{"compound": "C₁₀H₁₂AgAsF₆N₄", "space_group": "C2/c, No. 15", "method": "r²SCAN+rVV10 shifted to the HSE06 gap", "refractive index n along [010] at λ = 589 nm": 1.55, "refractive index at 589 nm at 39° to the c axis": 1.80, "index of refraction at 589 nm along a principal axis tilted 26° from a": 1.92}
{"compound": "BaEuI₄", "space_group": "C2/c, No. 15", "system": "151Eu Mössbauer resonance", "method": "r²SCAN+rVV10", "δ(Eu) relative to EuF₃ [mm/s]": -13.6, "Mössbauer quadrupole coupling of europium [mm/s]": -6.01, "Eu-site Vzz [×10²¹ V/m²]": -4.79, "η of the EFG at Eu": 0.36}
{"compound": "Ti₂W₇", "space_group": "P3̄m1, No. 164", "system": "+3.6% strain along [11̄00], no Poisson relaxation", "method": "r²SCAN", "mean nearest-neighbor separation [angstrom]": 2.692, "min. Ti–1NN distance [angstrom]": 2.730, "first-shell Ti bond distance (max.) [angstrom]": 3.236}
{"compound": "melt-quenched amorphous (SiO₂)₀.₆₀₄(SrO)₀.₂₉₂(Al₂O₃)₀.₀₄₂(TiO₂)₀.₀₆₂", "method": "r²SCAN", "remark": "a learned potential made the glass", "formation energy per atom [eV atom⁻¹]": -3.081}
{"compound": "melt-quenched amorphous (ZrO₂)₀.₄₃(HfO₂)₀.₃₆(MgO)₀.₂₁", "method": "r²SCAN", "remark": "a learned potential made the glass", "dielectric constant κ (static)": 20.080}
{"compound": "Cu2MgSiTe4", "space_group": "I-42m", "system": "P on Si's site", "method": "r²SCAN+rVV10 with HSE06 band edges", "unpaired-spin count for q = +1": 0.00, "unpaired-spin count for q = 0": 1, "unpaired-spin count for q = -1": 0.00}
{"compound": "CoGa", "space_group": "R3̄m, No. 166", "method": "r²SCAN", "remark": "the magnetic order is undecided", "max. atomic moment [Bohr magnetons]": 2.13, "saturation magnetic polarisation Js [T]": 0.26, "absolute DOS spin polarization at EF [%]": 25, "energy gain of the FM state over the most stable alternative spin configuration [meV per magnetic atom]": 1}
{"compound": "Rb3Pr2TbS6", "space_group": "C2/m", "method": "HSE", "remark": "4f levels left out", "theoretical E_gap [eV]": 3.13}
{"compound": "RbUSe₂", "space_group": "P6₃/mmc, No. 194", "method": "r²SCAN+rVV10", "U local moment [Bohr magnetons]": 2.66, "Se local moment [Bohr magnetons]": -0.04}
{"compound": "ZrTiInN", "space_group": "P3̄m1, No. 164", "method": "r²SCAN", "G [GPa]": 93.8, "Young modulus [GPa]": 231, "Poisson ratio (ν)": 0.23, "ρ [g/cc]": 6.97, "bulk modulus of elasticity [GPa]": 143, "universal anisotropy factor AU": 0.03}
{"compound": "CrRh₅Ir₂", "space_group": "I4/mmm, No. 139", "method": "r²SCAN", "ρλ along the worst axis [×10⁻¹⁶ Ω m²]": 6.31, "spin polarization of the current [%]": 44}
{"compound": "C16H12O3", "space_group": "P21", "method": "HSE", "theoretical minimum vertical gap between the valence and conduction bands [eV]": 2.48, "theoretical energy gap including spin-orbit interaction [eV]": 2.48}
{"compound": "barium cerium niobate", "space_group": "C2/m, No. 12", "method": "r²SCAN+U", "stiffness matrix element C11 [GPa]": 219, "stiffness matrix element C12 [GPa]": 74.0, "stiffness matrix element C13 [GPa]": 99.9, "stiffness matrix element C22 [GPa]": 206, "stiffness matrix element C23 [GPa]": 107, "stiffness matrix element C33 [GPa]": 211}
{"compound": "titanium tetrachloride", "space_group": "P2₁/c, No. 14", "system": "using the r2SCAN-rVV10 relaxed structure", "method": "diffusion Monte Carlo", "atomization energy per atom [eV atom⁻¹]": 3.59}
{"compound": "Ba₂CuS₃", "space_group": "Immm, No. 71", "method": "r²SCAN+rVV10", "Drude plasma energy ħΩ_p [eV]": 2.32, "rms band velocity at the Fermi level [×10⁵ m/s]": 7.01, "figure of merit ρ0λ [×10⁻¹⁶ Ω m²]": 63.7, "min. plasma freq. [eV]": 0.26, "max. plasma freq. [eV]": 4.00, "best-axis ρλ [×10⁻¹⁶ Ω m²]": 21.5}
{"compound": "(110) TaNbCo surface", "space_group": "Fmmm, No. 69", "system": "8.5 Å thick", "method": "GGA-PBEsol", "E_vac − EF [eV]": 4.29}
{"compound": "nowackiite (Cu₆Zn₃As₄S₁₂)", "system": "(011̄2) facet, outermost layer AsS, subsurface AsS and Cu, from the bulk band edges", "method": "r²SCAN", "surface electron affinity (EA) [eV]": 4.27}
{"compound": "VNi3Pt6", "space_group": "P21/m", "method": "r²SCAN", "total DOS at the Fermi energy calculated with SOC [per eV per atom]": 0.90, "spin-orbit-corrected cohesive energy E_coh [eV atom⁻¹]": 5.17}
{"compound": "Sc₃Pd₄Zn", "space_group": "R3̄m, No. 166", "method": "r²SCAN", "G [GPa]": 23.7, "Young modulus [GPa]": 66.8, "Poisson ratio (ν)": 0.41, "ρ [g/cc]": 7.72, "bulk modulus of elasticity [GPa]": 126, "universal anisotropy factor AU": 2.1}
{"compound": "Ba₃Nb₃HO₈", "space_group": "C2/m, No. 12", "method": "r²SCAN", "max. atomic moment [Bohr magnetons]": 0.37, "saturation magnetic polarisation Js [T]": 0.00, "absolute DOS spin polarization at EF [%]": 0.00, "energy gain of the FM state over the most stable alternative spin configuration [meV per magnetic atom]": -10}
{"compound": "Ag3P11", "space_group": "Cm", "system": "at 1.5 GPa", "method": "GGA-PBEsol", "hole effective mass (harmonic mean over directions) [m₀]": 0.316}
{"compound": "CrB-type vanadium monoboride", "method": "PET-OMat-S (machine-learned potential)", "average volume per atom [Å³/atom]": 9.1, "experiment": "volume = 9.16 Å³/atom (295 K, diffraction)"}
{"compound": "V₅CoPt₄", "space_group": "P4/mmm, No. 123", "method": "r²SCAN", "remark": "metallic, and in good metals electrons carry most of the heat", "B/G": 1.73, "longitudinal sound velocity vL [km/s]": 5.31, "transverse elastic wave velocity vt [km/s]": 3.03, "vm [km/s]": 3.37, "Debye temperature [K]": 419, "κ_min [W/mK]": 1.1}
{"compound": "NaBiSeS", "space_group": "R3m, No. 160", "method": "r²SCAN shifted to the HSE06 gap+SOC", "RI at 589 nm (polarization ⊥ c)": 4.26, "refractive index nc at 589 nm": 3.44}
{"compound": "Rb₂LiGaSb₂", "space_group": "Ibam, No. 72", "method": "HSE", "theoretical minimum vertical gap between the valence and conduction bands [eV]": 1.13, "theoretical energy gap including spin-orbit interaction [eV]": 0.92, "theoretical min. direct gap (incl. SOC) [eV]": 0.95}
{"compound": "La₂Pt₆SnB", "space_group": "R3̄m, No. 166", "method": "r²SCAN", "B-site Vzz [×10²¹ V/m²]": -0.04, "η of the EFG at B": 0.00, "modulus of the boron nuclear quadrupole coupling e²Qq/h [MHz]": 0.044, "highest pure quadrupole resonance frequency of boron [MHz]": 0.022}
{"compound": "SrAuZnGa₂", "space_group": "I4̄m2, No. 119", "method": "r²SCAN", "Sr-4d N(EF) per eV per Sr atom": 0.51, "Au-5d N(EF) per eV per Au atom": 0.12, "Zn-3d N(EF) per eV per Zn atom": 0.014, "Ga-4s N(EF) per eV per Ga atom": 0.052, "Ga-4p N(EF) per eV per Ga atom": 0.54}
{"compound": "Cs₃PrAc₂Se₆", "space_group": "C2/m, No. 12", "method": "r²SCAN+rVV10", "average volume per atom [Å³/atom]": 37.0}
{"compound": "(103) Ba₃Sc₂O₇ surface", "space_group": "I4/mmm, No. 139", "system": "outermost layer O, subsurface Ba and, on the other side, outermost layer ScO, subsurface O", "method": "r²SCAN", "surface energy averaged over both terminations [J/m2]": 0.97, "isotropic part of the mean tensile surface stress [N/m]": 0.0}
{"compound": "Ag₂GaAl₂C", "space_group": "P3̄m1, No. 164", "method": "r²SCAN", "total magnetic moment per atom [μB per atom]": 0.00}
{"compound": "Ni₅Cu₄Sn₂Sb", "space_group": "P3m1, No. 156", "method": "GGA-PBEsol", "average volume per atom [Å³/atom]": 13.1}
{"compound": "(001) Sr₃Zn₃Al surface", "space_group": "C2/m, No. 12", "system": "outermost layer SrZn, subsurface SrZn and Sr", "method": "r²SCAN", "E_vac − EF [eV]": 2.67}